Task: estimate the r2SCAN meta-GGA result for ZrCuB (space group Cmcm).
Answer: energy above the hull (EAH) 37 meV/atom, cohesion energy 5.84 eV per atom, density of states at the Fermi level 0.27 per eV per atom, band value of the electronic specific heat coefficient 1.89 mJ/(mol K²) and D_calc 7.16 g cm⁻³

Q: What does PBEsol+DMFT give for RuSrBa2O6 (space group #87) (remark: not the ground state)?
A: The γ is 65.45 mJ/(mol K²).

Q: What does r2SCAN+U give for CrTbTeO6 (space group #163)?
A: The constant-volume heat capacity (Cv, 50 K) is 22.5 J/(mol K), the constant-volume heat capacity (Cv, 100 K) is 60.3 J/(mol K), the constant-volume heat capacity (Cv, 200 K) is 124.2 J/(mol K), the constant-volume heat capacity (Cv, 298 K) is 162.9 J/(mol K), the constant-volume heat capacity (Cv, 600 K) is 205.2 J/(mol K) and the constant-volume heat capacity (Cv, 1000 K) is 216.9 J/(mol K).

Task: estimate the r2SCAN meta-GGA result for CuRh5Y2Si2 (space group #127).
Answer: energy above the hull (EAH) 60 meV/atom, cohesion energy 5.72 eV per atom, density of states at the Fermi level 0.36 per eV per atom, band value of the electronic specific heat coefficient 8.5 mJ/(mol K²) and D_calc 8.53 g cm⁻³

Task: estimate the r2SCAN+rVV10 result for ordered Sn0.5Ge0.5Te (space group #160).
Answer: constant-volume heat capacity (Cv, 50 K) 27.8 J/(mol K), constant-volume heat capacity (Cv, 100 K) 41.6 J/(mol K), constant-volume heat capacity (Cv, 200 K) 47.6 J/(mol K), constant-volume heat capacity (Cv, 298 K) 48.8 J/(mol K), constant-volume heat capacity (Cv, 600 K) 49.6 J/(mol K) and constant-volume heat capacity (Cv, 1000 K) 49.8 J/(mol K)

Task: estimate the r2SCAN meta-GGA result for Cm4NiRh3 (space group #25).
Answer: energy above the hull (EAH) 8 meV/atom, cohesion energy 5.17 eV per atom, density of states at the Fermi level 0.43 per eV per atom, band value of the electronic specific heat coefficient 1.21 ×10⁻⁴ k_B/K per atom, D_calc 13.19 g cm⁻³ and net magnetisation 0.00 μB per formula unit

Q: What does r2SCAN+rVV10 give for amorphous Ta58Y37Hf5 oxide (remark: a learned potential made the glass)?
A: The S_vib at T = 300 K is 2.48 k_B per atom and the energy of zero-point motion is 68.4 meV/atom.

Task: estimate the r2SCAN meta-GGA result for YAgSn (space group P-62m).
Answer: energy above the hull (EAH) 19 meV/atom, cohesion energy 4.06 eV per atom, density of states at the Fermi level 0.14 per eV per atom, band value of the electronic specific heat coefficient 0.99 mJ/(mol K²), D_calc 7.40 g cm⁻³ and formation energy E_f calculated with spin–orbit coupling (SOC) -0.650 eV per atom

Task: estimate the PBEsol+DMFT result for CoFeRe (space group #156).
Answer: γ 22.131 mJ/(mol K²)

Q: What does r2SCAN meta-GGA give for AuCa2P (space group #38)?
A: The energy above the hull (EAH) is 69 meV/atom, the cohesion energy is 3.80 eV per atom, the density of states at the Fermi level is 0.13 per eV per atom, the band value of the electronic specific heat coefficient is 1.24 mJ/(mol K²), the D_calc is 5.43 g cm⁻³ and the formation energy E_f calculated with spin–orbit coupling (SOC) is -1.058 eV per atom.

Q: What does PET-OMAD-S (machine-learned potential) give for AlNb (space group #11)?
A: The lowest Γ-point phonon frequency excluding acoustic modes (imaginary reported as negative) is 144.8 cm⁻¹, the linear CTE α_avg (300 K) is 8.053 10⁻⁶/K, the Grüneisen parameter at 300 K is 1.472, the constant-pressure heat capacity at 300 K is 45.28 J/(mol K) and the S(298.15 K) is 52.74 J/(mol K).

Q: What does r2SCAN, quasi-harmonic to first order, at constant pressure, with the electrons' part, if any give for Ni2B (space group #140)?
A: The Cp(300 K) from r2SCAN is 64.2 J/(mol K).
Experiment gives it a heat capacity of 63.6 J/(mol K) (298 K).

Q: What does r2SCAN meta-GGA give for TaIrAu (space group Imm2)?
A: The energy above the hull (EAH) is 64 meV/atom, the cohesion energy is 6.54 eV per atom, the density of states at the Fermi level is 0.44 per eV per atom, the band value of the electronic specific heat coefficient is 3.09 mJ/(mol K²), the D_calc is 19.47 g cm⁻³ and the formation energy E_f calculated with spin–orbit coupling (SOC) is -0.391 eV per atom.

Task: estimate the r2SCAN meta-GGA result for In3PdIrTi3 (space group #174).
Answer: energy above the hull (EAH) 12 meV/atom, cohesion energy 4.59 eV per atom, density of states at the Fermi level 0.54 per eV per atom, band value of the electronic specific heat coefficient 10.16 mJ/(mol K²), D_calc 9.11 g cm⁻³ and formation energy E_f calculated with spin–orbit coupling (SOC) -0.536 eV per atom

Task: estimate the PBEsol+DMFT result for MnV2Ti (space group #71).
Answer: γ 12.884 mJ/(mol K²)

Q: What does r2SCAN meta-GGA give for Mn5MgSe6 (space group #12)?
A: The lattice vibrational entropy at 50 K is 52 J/(mol K), the lattice vibrational entropy at 100 K is 169 J/(mol K), the lattice vibrational entropy at 200 K is 344 J/(mol K), the lattice vibrational entropy at 298 K is 457 J/(mol K), the lattice vibrational entropy at 600 K is 662 J/(mol K) and the lattice vibrational entropy at 1000 K is 815 J/(mol K).

Task: estimate the r2SCAN+rVV10 result for MoV2Se6 (space group #12).
Answer: energy above the hull (EAH) 85 meV/atom, cohesion energy 4.30 eV per atom, density of states at the Fermi level 0.18 per eV per atom, band value of the electronic specific heat coefficient 3.87 mJ/(mol K²) and D_calc 6.02 g cm⁻³

Q: What does PBEsol+DMFT give for InAl2Co6Zr3 (space group #71)?
A: The γ is 80.08 mJ/(mol K²).

Task: estimate the r2SCAN+rVV10 result for Rb2SnCl6 (space group Fm-3m).
Answer: lattice vibrational entropy at 50 K 69.3 J/(mol K), lattice vibrational entropy at 100 K 158.4 J/(mol K), lattice vibrational entropy at 200 K 285.3 J/(mol K), lattice vibrational entropy at 298 K 368.1 J/(mol K), lattice vibrational entropy at 600 K 520.2 J/(mol K) and lattice vibrational entropy at 1000 K 633.6 J/(mol K)
As measured, it has a standard entropy of 377.6 J/(mol K) (298.15 K, low-temperature calorimetry).

Task: estimate the r2SCAN+U result for CrCu3Cs2F12 (space group #166).
Answer: energy above the hull (EAH) 0.0 meV/atom, density of states at the Fermi level 0.45 per eV per atom, band value of the electronic specific heat coefficient 19.1 mJ/(mol K²) and D_calc 4.52 g cm⁻³

Task: estimate the r2SCAN meta-GGA result for Pd4Ge (space group #65).
Answer: energy above the hull (EAH) 29 meV/atom, cohesion energy 4.39 eV per atom, density of states at the Fermi level 0.38 per eV per atom, band value of the electronic specific heat coefficient 4.45 mJ/(mol K²) and D_calc 10.47 g cm⁻³

Q: What does PBEsol+DMFT give for rock-salt TiC (space group Fm-3m) (+1% uniaxial strain along [111])?
A: The γ is 0.684 mJ/(mol K²).
Experiment gives unstrained TiC (B1 (NaCl type), Fm-3m) a Sommerfeld coefficient of 0.51 mJ/(mol K²).

Q: What does r2SCAN+rVV10 give for NbCo2Se3 (space group #11)?
A: The energy above the hull (EAH) is 91 meV/atom, the cohesion energy is 4.68 eV per atom, the density of states at the Fermi level is 0.04 per eV per atom, the band value of the electronic specific heat coefficient is 0.60 mJ/(mol K²) and the D_calc is 6.27 g cm⁻³.

Task: estimate the r2SCAN+rVV10 result for Nb2CSb2 (space group #166).
Answer: energy above the hull (EAH) 85 meV/atom, cohesion energy 5.77 eV per atom, density of states at the Fermi level 0.45 per eV per atom, band value of the electronic specific heat coefficient 5.30 mJ/(mol K²), D_calc 7.40 g cm⁻³ and formation energy E_f calculated with spin–orbit coupling (SOC) -0.398 eV per atom

Task: estimate the r2SCAN meta-GGA result for Sn3CuCa (space group #65).
Answer: energy above the hull (EAH) 29 meV/atom, cohesion energy 3.46 eV per atom, density of states at the Fermi level 0.30 per eV per atom, band value of the electronic specific heat coefficient 3.50 mJ/(mol K²), D_calc 6.11 g cm⁻³ and formation energy E_f calculated with spin–orbit coupling (SOC) -0.304 eV per atom

Task: estimate the r2SCAN meta-GGA result for Sn3RhCa (space group #107).
Answer: energy above the hull (EAH) 76 meV/atom, cohesion energy 3.96 eV per atom, density of states at the Fermi level 0.36 per eV per atom, band value of the electronic specific heat coefficient 4.25 mJ/(mol K²), D_calc 6.65 g cm⁻³ and formation energy E_f calculated with spin–orbit coupling (SOC) -0.497 eV per atom

Task: estimate the r2SCAN meta-GGA result for RuTaGe (space group #187).
Answer: energy above the hull (EAH) 84 meV/atom, cohesion energy 6.41 eV per atom, density of states at the Fermi level 0.46 per eV per atom, band value of the electronic specific heat coefficient 3.21 mJ/(mol K²), D_calc 12.87 g cm⁻³ and formation energy E_f calculated with spin–orbit coupling (SOC) -0.362 eV per atom

Task: estimate the r2SCAN meta-GGA result for half-Heusler SnPtTi (space group #216).
Answer: linear CTE α_avg (300 K) 7.149 10⁻⁶/K, Grüneisen parameter at 300 K 1.656, constant-pressure heat capacity at 300 K 71.07 J/(mol K) and S(298.15 K) 98.79 J/(mol K)

Q: What does r2SCAN meta-GGA give for Ir2Ni2Cr (space group #71)?
A: The energy above the hull (EAH) is 91 meV/atom, the cohesion energy is 5.47 eV per atom, the density of states at the Fermi level is 1.18 per eV per atom, the band value of the electronic specific heat coefficient is 13.85 mJ/(mol K²), the D_calc is 14.74 g cm⁻³ and the formation energy E_f calculated with spin–orbit coupling (SOC) is -0.067 eV per atom.

Q: What does r2SCAN meta-GGA give for PdP3O9 (space group #2)?
A: The lattice vibrational entropy at 50 K is 14 J/(mol K), the lattice vibrational entropy at 100 K is 49 J/(mol K), the lattice vibrational entropy at 200 K is 127 J/(mol K), the lattice vibrational entropy at 298 K is 198 J/(mol K), the lattice vibrational entropy at 600 K is 367 J/(mol K) and the lattice vibrational entropy at 1000 K is 515 J/(mol K).

Q: What does r2SCAN meta-GGA give for La12Rh6Sn (space group Im-3)?
A: The energy above the hull (EAH) is 23 meV/atom, the cohesion energy is 5.04 eV per atom, the density of states at the Fermi level is 0.66 per eV per atom, the band value of the electronic specific heat coefficient is 29.6 mJ/(mol K²), the D_calc is 7.15 g cm⁻³ and the formation energy E_f calculated with spin–orbit coupling (SOC) is -0.666 eV per atom.

Q: What does DFT-LDA give for diamond-cubic Ge (space group Fd-3m)?
A: The linear CTE α_avg (300 K) is 5.988 10⁻⁶/K, the Grüneisen parameter at 300 K is 0.752, the constant-pressure heat capacity at 300 K is 23.16 J/(mol K) and the S(298.15 K) is 31.88 J/(mol K).
When it is measured, the linear thermal expansion coefficient is 6.1 10⁻⁶/K (273 to 373 K), the Grüneisen parameter is 0.72 (at normal volume (V/V0 = 1)), the heat capacity is 23.3 J/(mol K) (diamond cubic, 300 K) and the standard entropy is 7.432 cal/(mol K) (diamond cubic, 298.15 K).